Calculated properties

Q: What does DFT (r2SCAN) give for Bi2EuO4Cl in P4/mmm, No. 123?
A: The shear modulus is 37 GPa and the Young modulus is 96 GPa.

Task: estimate the DFT-PBE result for DyMgCu2 in Fm-3m.
Answer: shear modulus 17 GPa and Young modulus 47 GPa

Task: estimate the r2SCAN+rVV10 result for Bi6MgBa2 in Fm-3m, No. 225.
Answer: shear modulus 5 GPa and Young modulus 14 GPa

Task: estimate the DFT (r2SCAN) result for RbKLiAlF6 in F-43m.
Answer: shear modulus 24 GPa and Young modulus 64 GPa

Task: estimate the DFT (r2SCAN) result for VRu2Be in Fm-3m.
Answer: shear modulus 98.4 GPa and Young modulus 262 GPa

In experiments on CuO (C2/c), the shear modulus is 47 GPa (polycrystal, measured elastic data extrapolated to full density) and the Young's modulus is 125 GPa (polycrystal, measured elastic data extrapolated to full density).
Task: estimate the DFT (r2SCAN) result for CuO in P42/mmc, No. 131.
Answer: shear modulus 30 GPa and Young modulus 84 GPa

Q: What does DFT-PBE give for Nb7B4C4 in Immm?
A: The shear modulus is 190.2 GPa and the Young modulus is 466 GPa.

Task: estimate the DFT-PBE result for Ru9Ta5Ti4 in P-3m1, No. 164.
Answer: shear modulus 43.4 GPa and Young modulus 123 GPa

Task: estimate the DFT (r2SCAN) result for K4CaU3O12 in Im-3m.
Answer: shear modulus 55 GPa and Young modulus 141 GPa

Task: estimate the r2SCAN+rVV10 result for Ag5SbTe4 in Cmc21, No. 36.
Answer: shear modulus 13 GPa and Young modulus 34 GPa

Task: estimate the DFT (r2SCAN) result for Al8C3N4 in R-3m.
Answer: shear modulus 115.6 GPa and Young modulus 287 GPa

Q: What does r2SCAN+rVV10 give for Hg2O in C2/c, No. 15?
A: The shear modulus is 10 GPa and the Young modulus is 27 GPa.

Measurements on MgF2 (P42/mnm) find a shear modulus of 53.9 GPa and a Young's modulus of 137 GPa.
Task: estimate the DFT (r2SCAN) result for MgF2 in Pa-3.
Answer: shear modulus 63 GPa and Young modulus 160 GPa

Task: estimate the DFT (r2SCAN) result for Be2Ru in P4/nmm, No. 129.
Answer: shear modulus 96 GPa and Young modulus 248 GPa

Q: What does DFT (r2SCAN) give for ReTi2 in I4/mmm, No. 139?
A: The shear modulus is 71 GPa and the Young modulus is 187 GPa.

Task: estimate the DFT-PBE result for Hf2Ti2Nb2Mo3 in I4/mmm.
Answer: shear modulus 40 GPa and Young modulus 111 GPa

Task: estimate the DFT (r2SCAN) result for TiLuSi in P4/nmm, No. 129.
Answer: shear modulus 63.7 GPa and Young modulus 158 GPa

Q: What does r2SCAN+rVV10 give for BaBeSi in P63/mmc?
A: The shear modulus is 37 GPa and the Young modulus is 89 GPa.

Q: What does DFT (r2SCAN) give for CeBaO3 in Pnma, No. 62?
A: The shear modulus is 34 GPa and the Young modulus is 93 GPa.

Q: What does r2SCAN+rVV10 give for PbSn4SiO12P2 in Cc, No. 9?
A: The shear modulus is 19.5 GPa and the Young modulus is 44.3 GPa.

Task: estimate the DFT (r2SCAN) result for GaTiTe in I4/mmm.
Answer: shear modulus 56 GPa and Young modulus 139 GPa

Q: What does DFT (r2SCAN) give for CaRuP in P4/nmm?
A: The shear modulus is 47 GPa and the Young modulus is 114 GPa.

Q: What does DFT (r2SCAN) give for Al4Mo2Sc in I4/mmm, No. 139?
A: The shear modulus is 95 GPa and the Young modulus is 233 GPa.

Task: estimate the DFT (r2SCAN) result for PtNa2H6 in Fm-3m, No. 225.
Answer: shear modulus 17.7 GPa and Young modulus 43 GPa